Calculated properties

According to r²SCAN with spin–orbit coupling, conduction electrons in fibrous red phosphorus (P) has a thermoelectric power (TEP) at 900 K with doping of 1e+18 per cubic centimetre of -735 μV/K, a thermoelectric power (TEP) at 900 K with doping of 1e+19 per cubic centimetre of -536 μV/K, a thermoelectric power (TEP) at 900 K with doping of 1e+20 per cubic centimetre of -338 μV/K and a thermoelectric power (TEP) at 900 K with doping of 1e+21 per cubic centimetre of -144 μV/K. At the HSE06 with spin–orbit coupling level, the interface of Hg$_{0.375}$Zn$_{0.625}$S$_{0.3125}$Se$_{0.6875}$ with InP, (110) orientation, at the in-plane lattice constant of InP shows a valence band offset (Hg$_{0.375}$Zn$_{0.625}$S$_{0.3125}$Se$_{0.6875}$ relative to InP) of -0.183 eV, a computed energy gap of Hg$_{0.375}$Zn$_{0.625}$S$_{0.3125}$Se$_{0.6875}$ of 1.156 eV and a computed energy gap of InP of 1.384 eV. According to r2SCAN, RbMo6Se7 [R-3] has a mean atomic volume of 24.0 A^3/atom. As measured, it has a volume of 23.13 Å³/atom (diffraction). At the r2SCAN level, Ga$_3$Sc$_2$Si$_2$ [C2/m, monoclinic] shows an interband ε$_2$ at 0.5 eV of 35, an interband ε$_2$ at 0.75 eV of 40, an interband ε$_2$ at 1 eV of 44, an interband ε$_2$ at 1.25 eV of 42, an interband ε$_2$ at 1.5 eV of 38 and an interband ε$_2$ at 2 eV of 31. According to HSE06, GaZnTiHf [I-4m2, tetragonal] has a mean atomic volume of 16.9 A^3/atom. At the r²SCAN with HSE06 band edges level, the $\mathrm{Sb_{W}}$ defect in triclinic tungstic oxide [P-1, triclinic] (site 2i at 0.25 0.53 0.72) shows a photoluminescence linewidth at 300 K for recombination of a conduction-band electron with the defect in charge state 0 of 0.65 eV. According to r²SCAN shifted to the HSE06 gap, TaPuO$_4$ [P2/c, monoclinic] has a direct-transition absorption onset at α = 1 × 10⁴ cm⁻¹ of 3.16 eV, a computed absorption edge offset above E$_g$ of 0.06 eV, a direct-transition absorption onset at α = 10 × 10⁴ cm⁻¹ of 3.96 eV, a direct contribution to the absorption coefficient at 589 nm of 0.00 per μm and a η$_{max}$ of an ideal 0.5 μm thick solar cell (direct transitions only) of 2.8 %. At the r2SCAN level, the (010) face of ZnMgAs$_4$ [F222, orthorhombic] shows a valence band maximum below the vacuum level of 4.65 eV.